Calculated properties

HSE06 + spin-orbit coupling run on ScAgSn (space group P6̄2m, No. 189) finished: undoped Seebeck coefficient (a, 300 K) = -6 μV/K, undoped Seebeck coefficient (a, 600 K) = 2 μV/K, undoped Seebeck coefficient (a, 900 K) = 16 μV/K, undoped Seebeck coefficient (c, 300 K) = -26 μV/K, undoped Seebeck coefficient (c, 600 K) = -30 μV/K, undoped Seebeck coefficient (c, 900 K) = -21 μV/K
HSE06 run on SrNiGa₃ (space group I4mm, No. 107), (100) face, 8.5 Å film finished: work function = 3.71 eV
HSE06 run on Ba₆Bi₂AsP (space group P2₁/c, No. 14) finished: theoretical least direct gap = 1.19 eV, theoretical band gap with spin-orbit coupling = 1.00 eV, theoretical least direct gap with spin-orbit coupling = 1.00 eV
r²SCAN run on Al₃PAs₂ (space group I4̄m2, No. 119), at 2 GPa (remark: doubtful: two programs disagree under PBEsol) finished: lattice thermal conductivity along the c axis at 300 K = 49.60 W/(m K)
GGA-PBEsol run on BeO (space group P6₃/m, No. 176), neutral beryllium interstitial, 36-atom cell finished: theoretical widest gap near the Fermi level = 3.510 eV, theoretical gap between filled and empty levels = 3.510 eV [experimental value: undoped BeO (wurtzite, P63mc): band gap 10.5 eV (approximate value)]
rVV10 run on SiBr₂Cl (space group C2/m, No. 12), at 2 GPa (remark: without LO-TO splitting) finished: top optical phonon = 571 cm⁻¹
HSE06 run on MgIrO₄ (space group Pnc2, No. 30) finished: sizes of the largest moments within atomic spheres (Ir) = 0.95 μB, sizes of the largest moments within atomic spheres (O) = 0.41 μB
r²SCAN run on wolframite-type ScNbO4 (space group P2/c), Sc 2p core level, reference: scandium, in space group 194 finished: binding energy from the valence band top = 398.64 eV, binding energy shift = 0.34 eV, initial state part of the shift = -2.21 eV, screening part of the shift = 2.55 eV
r2SCAN+rVV10 with HSE06 band edges run on film of PdTe(0001) on B₆As(0001) (remark: this method failed a lab check: a barrier's change between two metals on one substrate) finished: electron barrier = 1.59 eV, hole barrier = 1.80 eV
r²SCAN run on MnSc2HfS6 (space group R3) finished: rms displacement along one axis at 0 K (Mn) = 0.052 Å, rms displacement along one axis at 0 K (Sc) = 0.047 Å, rms displacement along one axis at 0 K (Hf) = 0.034 Å, rms displacement along one axis at 0 K (S) = 0.052 Å
HSE06 run on NiNb₂O₆ (space group P4₂/mnm, No. 136) finished: theoretical band gap = 3.59 eV [experimental value: NiNb2O6 (columbite-type orthorhombic, Pbcn): band gap 2.2 eV]
r2SCAN+rVV10 run on C₁₂H₁₉NOZn (space group P1̄, No. 2) finished: mean electron mass = 8.50 electron masses
r2SCAN+rVV10 run on C₈H₁₀N₂ (space group P2₁/c, No. 14) finished: energy above hull = 176 meV/atom, cohesive energy = 4.77 eV/atom, density = 1.31 g/cm³
r2SCAN with HSE06 band edges run on gamma-Ge₃N₄ (space group Fd3̄m, No. 227), silicon-for-nitrogen substitution, in equilibrium with the phases into which the crystal would decompose finished: formation energy with Fermi level at valence band top (charge +2) = 4.65 eV, formation energy with Fermi level at valence band top (charge +1) = 6.35 eV, formation energy with Fermi level at valence band top (charge -1) = 12.44 eV
r2SCAN with HSE06 band edges run on ZrCuSiAs-type LaZnAsO (space group P4/nmm, No. 129), oxygen vacancy (remark: further charges may be stable) finished: zero phonon line (electron capture at charge +2) = 0.78 eV, relaxation energy (electron capture at charge +2) = 0.48 eV, mean phonon energy (electron capture at charge +2) = 29 meV, lower bound on the Huang Rhys factor (electron capture at charge +2) = 16.7, classical barrier to nonradiative capture (electron capture at charge +2) = 0.05 eV
TASK run on AgIn5S8 (space group F-43m) finished: theoretical band gap = 1.09 eV [experimental value: AgIn5S8 (alloy, Fd-3m): band gap 1.9 eV (20 K, optical absorption edge)]
r²SCAN run on FeTeCl₇ (space group P1, No. 1), at 8 GPa finished: largest spin moment on one atom = 3.803 μB
r²SCAN run on AlScGe₂O₇ (space group C2, No. 5) finished: bulk modulus = 164 GPa
r²SCAN run on Au₂GaAl₆ (space group Immm, No. 71) finished: unscreened plasma energy of free electrons = 5.02 eV, least unscreened plasma energy over polarisations = 4.85 eV, lowest plasmon = 16.09 eV, sunlight absorbed by an opaque piece = 44 %, daylight through a 10 nm film = 24 %, width of hyperbolic range = 0.00 eV
r2SCAN, with independent particles run on Nb₇Si₂N₁₀ (space group P6₃/mmc, No. 194), gap: HSE06, wavelength: 248, period: 100, width: 30, height: 150 finished: film's refractive index n at 248 nm = 2.78, film's extinction coefficient k at 248 nm = 1.70
r²SCAN run on CaFeO4 (space group I41/a), (123) surface finished: surface energy = 0.73 J/m²
HSE06 run on GaAl₄As₄Sb (space group Cm, No. 8) finished: theoretical band gap = 1.02 eV
r²SCAN run on MgPd₅Ga (space group P4/mmm, No. 123) finished: states at the Fermi level per eV per atom of its element (Pd 4d) = 0.35, states at the Fermi level per eV per atom of its element (Ga 4s) = 0.073, states at the Fermi level per eV per atom of its element (Ga 4p) = 0.46
r²SCAN run on Zr₂Ni₉Ge (space group P4/mmm, No. 123) finished: mean Bader charge (Zr) = 1.58 e, mean Bader charge (Ni) = -0.37 e, mean Bader charge (Ge) = 0.17 e